Ta₄VFe₃ in Pmmm, No. 47; r2SCAN; elastic constant (C11): 324 GPa; elastic constant (C12): 151 GPa; elastic constant (C13): 151 GPa; elastic constant (C22): 302 GPa; elastic constant (C23): 173 GPa; elastic constant (C33): 296 GPa
AgCu₃Au₃In in P-6m2, No. 187, pressurized to 6 GPa; MACE-MPA-0 (machine-learned potential); volume: 15.7 Å³ per atom
ordered Ba₀.₅Ca₀.₅Ga₂ in Immm, No. 71; r2SCAN; field gradient Vzz (Ba): 3.77 ×10²¹ V/m²; field gradient's asymmetry (Ba): 0.96; quadrupole coupling size (Ba): 21.5 MHz; highest NQR line (Ba): 12.3 MHz; field gradient Vzz (Ca): 0.28 ×10²¹ V/m²; field gradient's asymmetry (Ca): 0.34
PSF₃ in P2₁/c, No. 14; HSE06; calculated least direct gap: 6.25 eV; calculated band gap with spin-orbit coupling: 6.22 eV
Li₂ScOsO₆ in P2₁/c, No. 14; r2SCAN; magnetic moment: 0.10 μB per atom
Co₄Zn₅ in I4/mmm, No. 139; r2SCAN; states at the Fermi level: 0.42 per eV per atom
BaAg₈Zn₄ in I4/mmm, No. 139; r2SCAN; colour CIELAB (L*): 91; colour CIELAB (a*): 0.00; colour CIELAB (b*): 4; colour CIELAB (C*): 4
bcc Mg(1 0 0) surface, outermost layer Mg, subsurface Mg; r2SCAN; surface energy: 0.80 J/m²; vs experiment: Mg (P63/mmc): mean surface energy 0.79 J/m²
YGaTe3 in Ama2, electrons; HSE06+SOC; Seebeck coefficient at 300 K (doping 1e+18 per cm³): -355 μV/K; Seebeck coefficient at 300 K (doping 1e+19 per cm³): -169 μV/K; Seebeck coefficient at 300 K (doping 1e+20 per cm³): -55 μV/K; Seebeck coefficient at 300 K (doping 1e+21 per cm³): -29 μV/K
BiMg₂AlO₆ in R3, No. 146; r2SCAN; largest shear thickness coupling k2: 0.8 %; largest clamped film e31f: 0.33 C/m²; largest harvesting figure: 0.93 GPa
chalcopyrite LiAlTe₂; r²SCAN+rVV10; rms displacement at 298 K (Li, c): 0.179 Å; rms displacement at 298 K (Li, perpendicular to c): 0.161 Å; rms displacement at 298 K (Al, c): 0.119 Å; rms displacement at 298 K (Al, perpendicular to c): 0.124 Å; rms displacement at 298 K (Te, c): 0.131 Å; rms displacement at 298 K (Te, perpendicular to c): 0.125 Å
pyrophyllite dehydroxylate (Al₂Si₄O₁₁); r²SCAN+rVV10; density: 2.62 g/cm³; energy above competing phases: 56 meV/atom; cohesive energy: 6.52 eV/atom
Rh₂IrZn₅ in I4/mmm, No. 139; r2SCAN; states at the Fermi level per eV per atom of its element (Rh 4d): 0.40; states at the Fermi level per eV per atom of its element (Ir 5d): 0.36; states at the Fermi level per eV per atom of its element (Zn 3d): 0.014
Cs₃SrCd₂F₉ in P-3m1, No. 164; r2SCAN; electron density of states mass: 0.51 m_e; effective density of conduction states at 300 K: 9.2e+18 per cm³; distance to the next conduction band: 2.41 eV; hole mass: 2.0 m_e; hole density of states mass: 10 m_e; effective density of valence states at 300 K: 8e+20 per cm³
CdSb2 in P-3m1, (0001) surface, 11.0 Å film; LDA; density of states within about 0.2 eV of the Fermi level: 0.698 states/eV per atom
BaGd2CoO5 in Immm; r²SCAN+U; volume: 14.2 Å³ per atom; vs experiment: volume 14.26 Å³/atom (diffraction)